Calculated properties

## Re2P in Pnma
r2SCAN results
share of sunlight that a flat surface absorbs: 48 %
plasmonic quality −ε1/ε2 at 633 nm: 0.00
reflectance at 633 nm: 52 %
transmittance of daylight through a film 10 nm thick: 16 %
contrast of the reflectance between polarisations at 633 nm: 5 points

## 2H-AlN, +1% axial strain in the [11-20] direction
PBE results
computed band gap: 3.98 eV
experimental value: unstrained AlN (wurtzite, P63mc): band gap = 5.9 eV (300 K)

## HoB2C2 in P4/mbm, No. 127
r2SCAN results
density: 6.98 g/cm³
energy above competing phases: -29 meV/atom
states at Fermi level: 0.17 per eV per atom

## Cu2Cr2O7Cl2 in C2, No. 5
r2SCAN results
formation energy: -1.33 eV/atom

## La3MgO in Pm-3m
PET-OMat, Reuss's bound at 300 K, on a structure that the potential relaxed and DFT didn't results
Reuss bulk modulus at 300 K by a learned potential: 52.1 GPa

## zinc-blende BP in F-43m, No. 216, under 10 GPa
PBE+rVV10L results
volume: 11.1 Å³/atom
experimental value: BP (F-43m) at ambient pressure: volume = 11.77 Å³/atom (diffraction)

## Ti2NbW3O7 in P4mm
r2SCAN results
computed band gap: 0.00 eV

## MgO in Fm-3m, No. 225, under 6 GPa
GW (G0W0@PBE) results
computed smallest direct gap: 7.650 eV
experimental value: MgO (Fm-3m) at ambient pressure: band gap = 7.77 eV

## ThU3B8 in P6/mmm
PBEsol, quasi-harmonic to first order results
mean linear thermal expansion at 300 K by PBEsol: 5.6 10⁻⁶/K
mean linear thermal expansion from 300 to 1000 K by PBEsol: 7.6 10⁻⁶/K
mean Grüneisen parameter at 300 K by PBEsol: 1.26
thermal pressure coefficient at 300 K by PBEsol: 3.27 MPa/K

## ordered Mg0.5Zn0.5O in R-3m, No. 166
HSE06 results
computed least direct gap: 4.84 eV
experimental value: Mg0.5Zn0.5O (alloy, P63mc): band gap = 4.5 eV (film)

## U7Si2As in Aea2, No. 41
r2SCAN results
density: 14.10 g/cm³
energy above competing phases: 109 meV/atom
cohesive energy: 5.38 eV/atom
states at Fermi level: 1.17 per eV per atom

## Hf2CP in P-3m1, No. 164
PBEsol results
remark: without LO-TO splitting
highest zone-center phonon frequency: 538 cm-1

## KPbCoO4 in P2/c, No. 13
r²SCAN+rVV10 results
scattering efficiency of the strongest Raman line above 50 cm⁻¹: 6157.1 10⁻⁹ per cm and steradian
scattering efficiency of all the Raman lines above 50 cm⁻¹, longitudinal ones aside: 16391.5 10⁻⁹ per cm and steradian
share of the strongest Raman line in the area of all above 50 cm⁻¹, longitudinal ones aside: 38 %
highest vibration at Γ, without the longitudinal shift: 582 cm⁻¹

## Rh2CrSn in Fm-3m, No. 225
r2SCAN results
volume: 15.3 Å³/atom

## H in vacancy-containing W (c_vac = 10 ppm, T = 480 °C)
VASP (PBEsol) results
migration barrier: 0.151 eV
trap's binding energy: 1.34 eV
log10 of the apparent Sieverts' constant in mol/(m³ Pa^½): -1.46
log10 of the permeability in mol/(m s Pa^½): -14.14

## La4Mg in I4/m, No. 87
PBEsol with the coupling to phonons results
Sommerfeld coefficient γ: 35.05 mJ/(mol K²)